First-principles data

When zinc-blende GaN is calculated with DFT-r2SCAN, the powder d is 4.30 pm/V, the largest d with pump and harmonic polarised alike is 5.88 pm/V, the refractive index is 2.346 and the Miller ratio is 0.047 pm/V. In the lab, it shows a refractive index of 2.3 (zinc blende, infrared).
We ran an estimate of Ce³⁺'s light (r²SCAN+U ΔSCF and a learned potential's force constants) on LiSrBS₃ (Pnma, #62) and found that its estimated Stokes shift of Ce³⁺ is 0.35 eV and its estimated width of each of Ce³⁺'s two emission bands at 300 K is 238 meV.
When the (101) facet of chalcopyrite MgSnAs₂ (outermost layer a half layer of As, subsurface Mg, As and Sn, from the bulk band edges) is calculated with r²SCAN+rVV10, the surface electron affinity is 3.74 eV.
We ran DFT-r2SCAN on Ca₆Zn₅Si (Cmmm, #65) and found that its interband ε2 (3 eV) is 6.2 and its interband ε2 (5 eV) is 4.2.
We ran r²SCAN+rVV10 on ScTeI7 (P-1) and found that its formation energy is -0.71 eV per atom.
When TaCo2Sb2 (P-3m1) is calculated with DFT-HSE06, the calculated band gap is 0.00 eV.
When 99Ru Mössbauer spectroscopy of LaBiRu₂O₇ (Imma, #74) is calculated with DFT-r2SCAN, the mean isomer shift against Ru metal is -0.32 mm/s.
When ZnInPTe (R3m, #160) is calculated with DFT-r2SCAN, the volume is 26.9 Å³ per atom.
When the (0001) surface of AgSbTe2 (R-3m) is calculated with DFT-PBEsol, the surface energy is 0.35 J/m².
When LaFeO3 (R-3c) is calculated with HISS, the largest spin moment on one atom is 4.189 μB. Measurements on LaFeO3 (Pnma) find an ordered moment of 3.77 μB (powder, for Fe, time-of-flight neutron diffraction).
We ran DFT-r2SCAN on Ho₂Si₂O₇ (Pnma, #62) (T = 300 K) and found that its lattice thermal conductivity is 5.6 W/(m K), its isotopically pure lattice thermal conductivity is 5.6 W/(m K), its lattice thermal conductivity in 100 nm grains is 3.3 W/(m K), its lattice thermal diffusivity is 2.5 mm²/s, its isochoric heat capacity is 2.27 MJ/(m³ K) and its heat capacity weighted anharmonic linewidth percent of frequency is 1.7.
We ran r²SCAN with HSE06 band edges on a Pm-on-Cd substitution (PmCd) in wurtz-stannite Ag₂CdGeS₄ (under the most favorable growth conditions for the defect) (remark: further charges may be stable) and found that its formation energy with Fermi level at valence band top (charge +1) is -0.04 eV, its formation energy with Fermi level at valence band top (charge 0) is 1.69 eV and its formation energy with Fermi level at valence band top (charge -1) is 3.75 eV.
We ran DFT-r2SCAN on a F-on-O substitution (FO) in ZrSiO₄ (I4₁/amd, #141) (remark: the host may rearrange around F_O(-1)) and found that its transition level above valence band (+1/-1) is 4.61 eV.
We ran PET-MAD-S 1.6 (machine-learned potential) on InAlN₂ (P3m1, #156) and found that its volume is 12.9 Å³ per atom.
When La₅AuSn₂ (Pbam, #55) is calculated with DFT-r2SCAN, the plasma frequency is 1.53 eV, the rms Fermi velocity is 2.26 ×10⁵ m/s, the resistivity times mean free path is 51.3 ×10⁻¹⁶ Ω m², the lowest plasma frequency is 1.27 eV, the highest plasma frequency is 1.92 eV and the resistivity times mean free path along best axis is 36.4 ×10⁻¹⁶ Ω m².
When CaMg₂Ti₂O₇ (Cmc2₁, #36) is calculated with DFT-r2SCAN, the vibrational free energy (50 K) is 69 meV/atom, the vibrational free energy (100 K) is 68 meV/atom, the vibrational free energy (200 K) is 62 meV/atom, the vibrational free energy (298 K) is 48 meV/atom, the vibrational free energy (600 K) is -30 meV/atom and the vibrational free energy (1000 K) is -188 meV/atom.
When Na2CoCl4 (Pnma) is calculated with r²SCAN+U, the rms displacement along one axis at 0 K (Na) is 0.078 Å, the rms displacement along one axis at 0 K (Co) is 0.054 Å and the rms displacement along one axis at 0 K (Cl) is 0.067 Å.
When Al₂O₃-La₂O₃-TiO₂ glass (19.8 mol% TiO₂ and 14.4 mol% La₂O₃, balance Al₂O₃) is calculated with r²SCAN+rVV10 (remark: a learned potential made the glass), the electronic dielectric constant is 3.39 and the static dielectric constant is 14.0.
We ran DFT-PBEsol on Mg₂Sn₄CN (P-3m1, #164) and found that its density of states within about 0.2 eV of the Fermi level is 0.414 states/eV per atom.
We ran DFT-r2SCAN on a neutral O monovacancy (VO) in Bi₅Ir₂O₁₂ (C2/m, #12) (Wyckoff position 8j (0.15, 0.25, 0.08), O-rich limit) and found that its unrelaxed formation energy is 2.78 eV and its change of net moment is 0.5 μB.
We ran DFT-r2SCAN on CaZnO₂ (Pna2₁, #33) and found that its electrons per atom (filled shells, Zn 3d) is 10, its band centre from the valence band top (filled shells, Zn 3d) is -4.23 eV, its electrons per atom (filled shells, O 2p) is 5.4 and its band centre from the valence band top (filled shells, O 2p) is -1.77 eV.
When Y₆As₃PS₂ (C2/m, #12) is calculated with DFT-r2SCAN, the width of hyperbolic range is 0.00 eV and the mean interband ε2 from 800 to 2500 nm is 0.95.
We ran r²SCAN+rVV10 on Pm-3m YMg(110) on Pm-3m LaSn3(110) and found that its work of separation is 2.01 J/m², its shortest distance across is 2.91 Å and its contact potential is -0.61 eV.
We ran DFT-r2SCAN on Sc₃ZrN₃ (I-43m, #217) and found that its nearest neighbours (Sc–N) is 2.19 Å and its nearest neighbours (Zr–N) is 2.19 Å.